With DFT (r2SCAN), we obtain for Y₄Mn₃Co₃Al₂ [C2/m] an average volume per atom of 18 Å^3/atom.
With r2SCAN+U+rVV10, we obtain for TlSrTiCl₆ [Cc] an average volume per atom of 26 Å^3/atom.
Calculations on plattnerite (PbO₂) (+0.5% biaxial strain in the (110) plane) with DFT (r2SCAN) yield an average volume per atom of 14 Å^3/atom. When unstrained PbO2 (P42/mnm) is measured, the volume is 13.87 Å³/atom (diffraction).
Calculations on D022 NbNi₃ with PET-OMat-S (machine-learned potential) yield an average volume per atom of 12 Å^3/atom. Experiment gives it a volume of 12.14 Å³/atom (diffraction).
Calculations on RuOsSi₂ [P2₁] with DFT (r2SCAN) yield an average volume per atom of 13 Å^3/atom.
With rMS-RPBEl, we obtain for Ga₂AlN₂P [P3m1] (at 10 GPa) an average volume per atom of 13 Å^3/atom.
Calculations on Cu2PS4 [I-42m] with DFT (PBEsol) yield an average volume per atom of 19 Å^3/atom.
Calculations on NaAl(CO₃)₂ [R-3] with hybrid DFT (HSE06) yield an average volume per atom of 10 Å^3/atom.
With DFT (PBEsol), we obtain for ScTeSe [Cm] an average volume per atom of 26 Å^3/atom.
Calculations on TaAs [P-62m] with PET-MAD-S 1.6 (machine-learned potential) yield an average volume per atom of 20 Å^3/atom.
Calculations on Ba2NiH4 [C2/c] with DFT (r2SCAN) yield an average volume per atom of 18 Å^3/atom.
Calculations on BaNi₂P₄ [Fddd] with DFT (r2SCAN) yield an average volume per atom of 17 Å^3/atom.